Simulation summary

With r²SCAN+rVV10, we obtain for monoclinic Tl₂ZrS₃ (#11) a mean atomic volume of 25.3 Å³/atom. In the lab, Tl2ZrS3 (P21/m) shows a volume of 25.30 Å³/atom (293 K, diffraction).